VNiP in #62 was studied in r²SCAN, where its highest mode slope equals 3.4 cm-1/GPa, its highest mode Gruneisen parameter equals 1.48, its least Gruneisen parameter of modes from 50 cm-1 equals 0.7 and its bulk modulus equals 181 GPa.

PrCu2Si2 in #139 was studied in r²SCAN, where its highest mode slope equals 6.4 cm-1/GPa, its highest mode Gruneisen parameter equals 1.97, its least Gruneisen parameter of modes from 50 cm-1 equals 1.61 and its bulk modulus equals 117 GPa.

Within r²SCAN, MgNb3O8 in #8 is found to have a highest mode slope of 6.7 cm-1/GPa, a highest mode Gruneisen parameter of 0.96, a least Gruneisen parameter of modes from 50 cm-1 of -2.16 and a bulk modulus of 131 GPa.

β-silicon carbide was studied in r²SCAN, where its highest mode slope equals 4.0 cm-1/GPa, its highest mode Gruneisen parameter equals 1.13, its least Gruneisen parameter of modes from 50 cm-1 equals 1.13 and its bulk modulus equals 227 GPa. Experimentally, SiC (F-43m) has a bulk modulus of 225 GPa (zinc blende (3C, beta), quoted earlier experiment).